Measured properties

LuBRh3 (Pm-3m, Z = 1, diffraction) was studied experimentally, and its cell volume V equals 70.8 Å³.
As measured, CaTl (Pm-3m, Z = 1, diffraction) is found to have a cell volume V of 56.93 Å³.
Al2O3 (C2/m, Z = 4, diffraction) was studied experimentally, and its cell volume V equals 187.4 Å³.
As measured, BaZnSO (Cmcm, 16 atoms per cell, 240 K, diffraction) is found to have a cell volume V of 311.5 Å³.
C4H8O5N2 (Pnma, 76 atoms per cell, 230 K, diffraction) was studied experimentally, and its cell volume V equals 699.8 Å³.
H5IO6 (P21/c, 48 atoms per cell, diffraction) was studied experimentally, and its cell volume V equals 446.5 Å³.
LiInSe2 (Pna21, Z = 4, powder XRD) was studied experimentally, and its cell volume V equals 413.2 Å³.
CoSn2 (tetragonal, I4/mcm, 12 atoms per cell) was studied experimentally, and its cell volume V equals 220.5 Å³.
As measured, Li4Re6S11 (Pccn, 84 atoms per cell, diffraction) is found to have a cell volume V of 1565 Å³.
As measured, Cu2ZnSnS4 (I-4, 16 atoms per cell, single crystal, stoichiometric) is found to have a cell volume V of 320.6 Å³.
Cs3GaF6 (Fm-3m, Z = 4, diffraction) was studied experimentally, and its cell volume V equals 843.3 Å³.
Gd2Re3Si5 (P4/mnc, Z = 4, diffraction) was studied experimentally, and its cell volume V equals 667.7 Å³.
As measured, Sn21Cl16(OH)14O6 (R32, Z = 3, hexagonal axes, X-ray diffraction) is found to have a cell volume V of 3827 Å³.
Cs3Bi2Br9 (P-3m1, 14 atoms per cell, X-ray diffraction) was studied experimentally, and its cell volume V equals 543.1 Å³.
As measured, NaClO4 (Cmcm, Z = 4, diffraction) is found to have a cell volume V of 325.9 Å³.
CsSO2F (Pnma, 20 atoms per cell, powder) was studied experimentally, and its cell volume V equals 420.9 Å³.